Calculated properties

## SnTe$_{4}$Tl$_{2}$Zn [#121], temperature: 300
r²SCAN+rVV10 results
lattice thermal conductivity in its best direction at 300 K by the Boltzmann equation in r2SCAN: 0.75 W/(m K)
mean lattice thermal conductivity with one isotope of each element at 300 K by the Boltzmann equation in r2SCAN: 0.45 W/(m K)
share of the heat-carrying phonons' scattering that is by four-phonon collisions at 300 K by the Boltzmann equation in r2SCAN: 29.5 %
free path beyond which half of the heat is carried at 300 K by the Boltzmann equation in r2SCAN: 4.5 nm
lattice thermal conductivity along a at 300 K by the Boltzmann equation in r2SCAN: 0.30 W/(m K)
lattice thermal conductivity along b at 300 K by the Boltzmann equation in r2SCAN: 0.30 W/(m K)

## Ni2Cu2InSn [I4mm]
PBEsol results
formation energy: -0.08 eV per atom

## hexagonal Ba$_3$As$_2$Sb [P$\bar{6}$2m, No. 189], biaxially strained by -3.6% in the (10$\bar{1}$0) plane
HSE06 results
calculated smallest direct gap: 1.155 eV
energy relative to the unstrained cell: 16.86 meV/atom
mean in-plane stress, positive in tension: -1.914 GPa

## cubic CuPt$_7$ [Fm$\bar{3}$m, No. 225], Mg incorporated on the Pt sublattice (next to 2 Cu and 10 Pt), 1/28 substitution
HSE06 results
substitution energy: -2.30 eV

## orthorhombic Au$_6$Pd$_5$Zr [Immm, No. 71]
r2SCAN results
resistivity times mean free path along worst axis: 18.1 ×10⁻¹⁶ Ω m²

## monoclinic C$_4$H$_4$N$_6$S$_2$ [C2/c, No. 15], at 2 GPa
r²SCAN+D3(BJ) results
volume: 10.3 Å³ per atom
experiment: C4H4N6S2 (C2/c) at ambient pressure: volume 11.82 Å³/atom (293 K, diffraction)

## tetragonal AgPt$_2$Mg$_2$Sc$_5$ [P4/mbm, No. 127]
r2SCAN results
field gradient Vzz (Mg): -0.41 ×10²¹ V/m²
field gradient's asymmetry (Mg): 0.67
quadrupole coupling size (Mg): 1.95 MHz
highest NQR line (Mg): 0.544 MHz

## Hf6N [R-3]
r2SCAN results
net magnetic moment: 0.00 μB per atom

## monoclinic VCeO$_4$F [C2/m, No. 12]
r²SCAN+U results
bulk modulus: 88 GPa

## EuNi5 [P6/mmm]
r2SCAN results
log moment slope with log volume: 0.35
hydrostatic bulk modulus: 141 GPa

## tetragonal AlRu$_4$Si$_3$ [I4/mmm, No. 139]
r2SCAN results
states at the Fermi level per eV per atom of its element (Ru 4d): 0.18
states at the Fermi level per eV per atom of its element (Al 3p): 0.070
states at the Fermi level per eV per atom of its element (Si 3p): 0.075

## LaRuGe2Si [I4mm]
r2SCAN results
nearest neighbours (Ru–Si): 2.29 Å
nearest neighbours (Ru–Ge): 2.45 Å
nearest neighbours (La–Si): 3.21 Å

## orthorhombic PdRhZr$_4$ [Cmmm, No. 65]
r2SCAN results
absorption of a small sphere in water (400 to 700 nm): 14 μm²/μm³
absorption of a small sphere in water (700 to 1350 nm): 4.0 μm²/μm³

## monoclinic SnK$_2$I$_2$Br$_2$ [C2/m, No. 12]
r²SCAN+rVV10 results
energy above hull: 49 meV/atom
cohesive energy: 2.90 eV/atom
density: 3.68 g/cm³
formation energy with spin-orbit coupling: -1.295 eV/atom

## tetragonal NiPdMg$_2$ [P4/mmm, No. 123]
r2SCAN results
remark: doubtful
mean Fermi velocity: 5.813 10⁵ m/s

## TiNb2O6 [P42nm]
HSE06 results
calculated band gap: 0.80 eV

## CuPt-ordered GaInP$_2$ [R3m, No. 160]
G0W0 with the Wannier-Mott model (from r²SCAN) results
remark: with the binding by the Wannier-Mott model
calculated optical gap by G0W0 and the Bethe-Salpeter equation: 1.58 eV
energy of the lowest direct exciton by G0W0 and the Bethe-Salpeter equation: 1.58 eV
experiment: band gap 1.85 eV (CuPt-ordered, 298 K, ordered alloy, smallest gap observed)

## orthorhombic AlCrS$_3$ [Cmc2$_1$, No. 36], lattice parameters set to CrAlSe$_3$ values
PBEsol0 results
largest spin moment on one atom: 3.122 μB

## tetragonal Cu$_3$SrBa$_2$O$_6$ [P4/mmm, No. 123]
r²SCAN+U results
largest spin moment within a sphere: 0.48 μB

## SrZn2Sb2 [P-3m1], La on Sr's site
r²SCAN+rVV10 with HSE06 band edges results
transition level above valence band (+1/0): 0.37 eV
transition level below conduction band (+1/0): 0.01 eV

## cubic yttrium(III) oxide, vacant O site adjacent to Ge incorporated on the Y sublattice
PBE0 results
remark: some electrons of Ge_Y(-2) may be the host's own
binding energy (positive if they attract) (Ge_Y(-2) + v_O(0) → Ge_Y–v_O(-2)): 1.62 eV

## B1 lead sulphide
AM05 results
lattice constant a: 5.916 Å
experiment: a = 5.936 Å (halite, 298 K)

## Ti4MoGa3 [I4/mmm]
r2SCAN results
mean Bader charge (Ti): 1.10 e
mean Bader charge (Mo): -1.12 e
mean Bader charge (Ga): -1.09 e

## orthorhombic Mg$_6$Ca$_5$Ba [Cmmm, No. 65]
r2SCAN results
remark: metallic, and in good metals electrons carry most of the heat
bulk over shear modulus: 1.76
longitudinal sound speed: 4.55 km/s
transverse sound speed: 2.58 km/s
mean sound speed: 2.87 km/s
Debye temperature: 267 K
minimum lattice thermal conductivity: 0.53 W/(m K)